{"compound": "ScRuRhSb", "space_group": "F-43m, cubic", "method": "r2SCAN meta-GGA", "average Bader volume per Sc atom [Å^3]": 9.8, "average Bader volume per Ru atom [Å^3]": 18.7, "average Bader volume per Rh atom [Å^3]": 18.4, "average Bader volume per Sb atom [Å^3]": 18.6}
{"compound": "rock-salt SrS", "space_group": "Fm-3m", "system": "Sr vacancy, in the growth that favours it most", "method": "r2SCAN+rVV10 with HSE06 band edges", "defect formation energy at the valence band maximum (q = +4) [eV]": 2.31, "defect formation energy at the valence band maximum (q = +3) [eV]": 2.19, "defect formation energy at the valence band maximum (q = +2) [eV]": 2.00, "defect formation energy at the valence band maximum (q = +1) [eV]": 2.91, "defect formation energy at the valence band maximum (q = 0) [eV]": 3.70, "defect formation energy at the valence band maximum (q = -1) [eV]": 3.84}
{"compound": "PrOsPO", "space_group": "P4/nmm", "system": "(100) surface, ending in PrOsPO over PrOsPO", "method": "r2SCAN meta-GGA", "mean in-plane tensile surface stress [N/m]": 0.8}
{"compound": "Ba2ScGaS5", "space_group": "Cmc21, orthorhombic", "method": "r2SCAN and r2SCAN+rVV10", "n_a": 2.394, "refractive index for light polarized along the b axis": 2.281, "refractive index for light polarized along the c axis": 2.270}
{"compound": "Ir3Rh", "space_group": "P4/mmm, tetragonal", "method": "HSE06 hybrid DFT", "E_form [eV per atom]": 0.00}
{"compound": "HfNbSe2Te2", "space_group": "P-3m1, trigonal", "method": "r2SCAN+rVV10", "lowest Γ-point phonon frequency excluding acoustic modes (imaginary reported as negative) [cm⁻¹]": 22.53}
{"compound": "wurtz-stannite Ag2CdGeS4", "system": "cadmium 3d core state, reference: cadmium, in space group 194", "method": "r2SCAN meta-GGA", "electron binding energy with the valence band edge E_v taken as zero [eV]": 404.79, "core-level ΔE_b [eV]": -0.41, "core-level binding energy shift due to initial-state effects [eV]": -1.49, "screening contribution to ΔE_B [eV]": 1.08}
{"compound": "AlF3(0001) covered by NbIr(101)", "method": "r2SCAN+rVV10", "d_min (film–substrate) [angstrom]": 2.09, "dipole potential step across the interface [eV]": -2.41}
{"compound": "Ti2NbCo3", "space_group": "Imma, orthorhombic", "method": "r2SCAN with spin–orbit coupling", "μ₀M_spin [T]": 0.53}
{"compound": "alpha-manganese pyrovanadate", "method": "r2SCAN+U shifted to the HSE06 gap", "refractive index at 589 nm in a direction 52° from the b axis": 2.37, "principal refractive index at 589 nm (axis inclined 33° to c)": 2.62, "refractive index at 589 nm in a direction 38° from the a axis": 2.72}
{"compound": "Fr2AsOF5", "space_group": "I4mm", "system": "at 3 GPa", "method": "HSE06 hybrid DFT", "volumetric change [%]": -12.99}
{"compound": "BaZnFeF7", "space_group": "P21/c, monoclinic", "method": "HSE06 hybrid DFT", "magnitude of the largest Fe magnetic moment within atomic spheres [μB]": 4.07, "magnitude of the largest F magnetic moment within atomic spheres [μB]": 0.12}
{"compound": "ScPt2Sn", "space_group": "P4/mmm, tetragonal", "method": "SCAN", "density of electronic states g(E) within roughly 0.2 eV on either side of the Fermi level [states/eV per atom]": 0.471, "mean magnitude of the group velocity on the Fermi surface [10⁵ m/s]": 5.900}
{"compound": "matlockite-type SrBrF", "space_group": "P4/nmm", "system": "at 600 K", "method": "r2SCAN meta-GGA", "frequency at 50% cumulative lattice thermal conductivity [cm⁻¹]": 66, "frequency at 90% cumulative lattice thermal conductivity [cm⁻¹]": 156}
{"compound": "PtPb", "space_group": "P63/mmc", "method": "rev-vdW-DF2", "E_form [eV per atom]": -0.20, "experimental value": "formation enthalpy -69 kJ/mol, or -0.36 eV per atom (by direct synthesis calorimetry)"}
{"compound": "Sc4Co2PdZn", "space_group": "R-3m, rhombohedral", "method": "r2SCAN meta-GGA", "atomic volume [Å3/atom]": 17.0}
{"compound": "IrPd3", "space_group": "Pm-3m, cubic", "method": "DFT-LDA", "K_0 [GPa]": 272}
{"compound": "Ba3AgSbO6", "space_group": "R-3c, rhombohedral", "method": "r2SCAN meta-GGA", "electric field gradient (EFG) V_zz at antimony nuclei [×10²¹ V/m²]": 0.78, "antimony electric field gradient (EFG) asymmetry parameter": 0.00, "Sb quadrupolar coupling constant C_Q (absolute value) [MHz]": 10.2, "highest zero-field quadrupole resonance frequency of the Sb nuclei [MHz]": 3.07, "electric field gradient (EFG) V_zz at oxygen nuclei [×10²¹ V/m²]": 6.79, "oxygen electric field gradient (EFG) asymmetry parameter": 0.42}
{"compound": "SrAuAs", "space_group": "P63/mmc", "method": "N12", "lowest Γ-point phonon frequency excluding acoustic modes (imaginary reported as negative) [cm⁻¹]": 41.66}
{"compound": "cadmium sulfide", "space_group": "P63mc, hexagonal", "system": "conduction electrons", "method": "HSE06 with spin–orbit coupling", "(PF/τ)_max (300 K) [×10¹⁰ W/(m K² s)]": 1.7, "(PF/τ)_max (600 K) [×10¹⁰ W/(m K² s)]": 4.6, "(PF/τ)_max (900 K) [×10¹⁰ W/(m K² s)]": 8.4}
{"compound": "Cu2CdSiTeS3", "space_group": "Cm, monoclinic", "method": "r2SCAN meta-GGA", "hole effective mass along the b axis [m_e]": 0.44, "effective hole mass along a direction tilted 18° from the normal to the b–c plane [m_e]": 1.3, "hole eff. mass (18° from c) [m_e]": 4.2}
{"compound": "TiTaW4", "space_group": "Cmmm, orthorhombic", "method": "EAM (force field)", "remark": "without LO-TO splitting", "highest-frequency Γ mode without LO–TO splitting [cm⁻¹]": 273}
{"compound": "RuPd3In4", "space_group": "P4/mmm, tetragonal", "method": "r2SCAN meta-GGA", "hyperbolic bandwidth [eV]": 0.00, "average interband contribution to Im(ε) in the 800–2500 nm range": 27}
{"compound": "C6H6CuN2O4", "space_group": "C2/c, monoclinic", "method": "r2SCAN+rVV10", "shortest C–H bond length [angstrom]": 1.08, "shortest C–O bond length [angstrom]": 1.24, "shortest C–N bond length [angstrom]": 1.33, "shortest Cu–O bond length [angstrom]": 1.96}
{"compound": "RbCu3O2", "space_group": "P-3m1", "method": "r2SCAN shifted to the HSE06 gap", "refractive index in the long-wavelength limit": 2.04, "optical dielectric constant": 4.18, "RI at 589 nm": 2.18, "double refraction at long wavelengths": 0.379, "birefringence at 589 nm": 0.509, "Abbe number V_d": 8.3}
{"compound": "boron carbide", "space_group": "Cm, monoclinic", "method": "HSEsol", "remark": "in the model cell's axes, which needn't be the real crystal's", "elastic tensor component C11 [GPa]": 531, "elastic tensor component C12 [GPa]": 108, "elastic tensor component C13 [GPa]": 99.2, "elastic tensor component C33 [GPa]": 594, "elastic tensor component C44 [GPa]": 216, "elastic tensor component C66 [GPa]": 201}
{"compound": "MgHfCuAu", "space_group": "F-43m", "method": "r2SCAN meta-GGA", "shortest Hf–Cu bond length [angstrom]": 2.81, "shortest Mg–Au bond length [angstrom]": 2.81, "shortest Mg–Cu bond length [angstrom]": 2.81}
{"compound": "Mn2RhO6", "space_group": "P-31m, trigonal", "method": "r2SCAN+U+rVV10", "magnetization [T]": 0.60}
{"compound": "TlPuO3(SeO3)", "space_group": "P1, triclinic", "method": "r2SCAN+U", "theoretical E_g [eV]": 1.64}
{"compound": "Rb2CuCr4O14·2H2O", "space_group": "P-1, triclinic", "method": "r2SCAN+U", "Rb 4p PDOS per atom integrated over occupied states": 6.0, "VBM-referenced center of mass of the occupied Rb 4p partial DOS [eV]": -8.00, "Cu 3d PDOS per atom integrated over occupied states": 9.1, "VBM-referenced center of mass of the occupied Cu 3d partial DOS [eV]": -2.87, "Cr 3d PDOS per atom integrated over occupied states": 3.9, "VBM-referenced center of mass of the occupied Cr 3d partial DOS [eV]": -3.55}
{"compound": "Sr2Ag2F7", "space_group": "C2/m", "method": "r2SCAN meta-GGA", "Ag 4d PDOS per atom integrated over occupied states": 9.6, "VBM-referenced center of mass of the occupied Ag 4d partial DOS [eV]": -1.69, "F 2p PDOS per atom integrated over occupied states": 5.7, "VBM-referenced center of mass of the occupied F 2p partial DOS [eV]": -3.20}
{"compound": "Pt6Ag5", "space_group": "C2/m", "method": "r2SCAN meta-GGA", "cell length a [angstrom]": 14.91, "cell parameter along the b axis [angstrom]": 2.797, "c-axis lattice parameter [angstrom]": 8.480, "ρ_calc [g/cm^3]": 16.09, "average nearest-neighbor distance [angstrom]": 2.747, "conventional-cell β [°]": 94.00}